Compound, Symmetry, System, experiment, Theory, Remark, Result
YScTeO6, No. 163, -, -, DFT (r2SCAN), -, vibrational free energy (50 K) 71 meV/atom; vibrational free energy (100 K) 70 meV/atom; vibrational free energy (200 K) 62 meV/atom; vibrational free energy (298 K) 47 meV/atom; vibrational free energy (600 K) -33 meV/atom; vibrational free energy (1000 K) -194 meV/atom
C15H13NO, No. 9, -, -, r2SCAN+rVV10, -, bulk over shear modulus 2.15; longitudinal sound speed 3.85 km/s; transverse sound speed 2.06 km/s; mean sound speed 2.30 km/s; Debye temperature 331 K; minimum lattice thermal conductivity 1.0 W/(m K)
MoWNb2S4Se4, Pmm2, -, -, r2SCAN+D3(BJ), doubtful: the cell and its end members may not have kept one structure, energy of mixing from MoNbS2Se2 and WNbS2Se2 in the P-6m2 structure -1.154 meV/atom
FeSi2, P4/mmm, -, -, DFT (r2SCAN), -, compliances at 0 K (S11 + S12) 2.77 1/TPa; compliances at 0 K (S13) -0.62 1/TPa; compliances at 0 K (S33) 2.37 1/TPa
Ca5Ge2P6, No. 55, -, -, DFT (r2SCAN), -, elastic constant (C11) 117 GPa; elastic constant (C12) 22.9 GPa; elastic constant (C13) 18.2 GPa; elastic constant (C22) 116 GPa; elastic constant (C23) 31.4 GPa; elastic constant (C33) 125 GPa
Ti2N2O, No. 139, -, -, LDA (VWN), -, calculated smallest direct gap 0.932 eV
TlScS2, No. 194, hole-type charge carriers, -, HSE06+SOC, -, highest power factor over relaxation time (300 K) 3.4 ×10¹⁰ W/(m K² s); highest power factor over relaxation time (600 K) 8.8 ×10¹⁰ W/(m K² s)
ordered Ge0.75Si0.25OSe, No. 81, -, -, hybrid DFT (HSE06), -, calculated least direct gap 2.91 eV
BiO(IO3), No. 29, "Sn-for-Bi substitution, in equilibrium with the phases into which the crystal would decompose", -, r2SCAN+rVV10 with HSE06 band edges, further charges may be stable, formation energy with Fermi level at valence band top (charge 0) 3.25 eV; formation energy with Fermi level at valence band top (charge -1) 5.52 eV
TiGeO4, P21/c, "interstitial Ge, in the growth that favours it most", -, r2SCAN with HSE06 band edges, further charges may be stable, formation energy with Fermi level at valence band top (charge +4) -7.69 eV; formation energy with Fermi level at valence band top (charge +3) -4.75 eV
ordered K0.5Na0.5OH, No. 140, -, -, DFT (r2SCAN), -, formation energy -1.43 eV per atom
Fe2MnGa, No. 139, -, -, DFT (r2SCAN), -, "electrons per atom (filled shells, Fe 3d) 6.7; band centre from the Fermi level (filled shells, Fe 3d) -2.87 eV; electrons per atom (filled shells, Mn 3d) 5.7; band centre from the Fermi level (filled shells, Mn 3d) -2.65 eV; electrons per atom (filled shells, Ga 4s) 1.3; band centre from the Fermi level (filled shells, Ga 4s) -7.58 eV"
AlSiCN, No. 156, -, -, "r2SCAN with the gap of HSE06, with independent particles", -, film's extinction coefficient k at 193 nm 0.71; film's refractive index n at 193 nm 3.33
C16H12MnN2O4, No. 2, "(010) slab, terminated by half a layer of H, with half a layer of H and C beneath", -, r2SCAN+rVV10, -, cleavage energy 16.3 meV/Å²; tensile surface stress averaged over directions 0.2 N/m
In6GaSb7, No. 146, -, -, hybrid DFT (HSE06), -, calculated band gap 0.33 eV
CaAgSb, P63mc, at 300 K, "CaAgSb (Pnma): thermal conductivity = 0.59 W/(m K) (polycrystal, 98% dense, 300 K, less the electrons' part, laser flash with Dulong-Petit heat capacity)", r2SCAN+rVV10, -, lattice thermal conductivity 1.4 W/(m K); isotopically pure lattice thermal conductivity 1.4 W/(m K); lattice thermal conductivity in 100 nm grains 1.0 W/(m K); lattice thermal diffusivity 0.87 mm²/s; isochoric heat capacity 1.63 MJ/(m³ K); heat capacity weighted anharmonic linewidth percent of frequency 5.3
MoCoNi, No. 44, -, -, DFT (r2SCAN), -, Curie Weiss temperature -358 K
double perovskite LiLa2MoO6, -, -, -, hybrid DFT (HSE06), -, magnetic moment 0.10 μB per atom
ordered MgGa1.5Al0.5O4, No. 160, -1.5% biaxial strain in the (0001) plane, -, DFT (r2SCAN), -, volume 9.8 Å³ per atom
ordered Ba0.5Ca0.5As, No. 187, -, -, HSE06+SOC, -, undoped Seebeck coefficient (300 K) -409 μV/K; undoped Seebeck coefficient (600 K) -249 μV/K; undoped Seebeck coefficient (900 K) -200 μV/K
Ga2GeSe, I-42d, -, -, DFT (r2SCAN), -, bulk modulus 60 GPa
Li3LaU2Se6, C2/m, -, -, DFT (r2SCAN), -, volume 25.2 Å³ per atom
ScRh3Ga2, No. 65, -, -, DFT (r2SCAN), -, field gradient Vzz (Sc) -0.36 ×10²¹ V/m²; field gradient's asymmetry (Sc) 0.36; quadrupole coupling size (Sc) 1.94 MHz; highest NQR line (Sc) 0.410 MHz; field gradient Vzz (Ga) 1.24 ×10²¹ V/m²; field gradient's asymmetry (Ga) 0.53
Pb3HgS2Se2, No. 160, -, -, TASK, -, hole mass (harmonic mean over directions) 0.713 m_e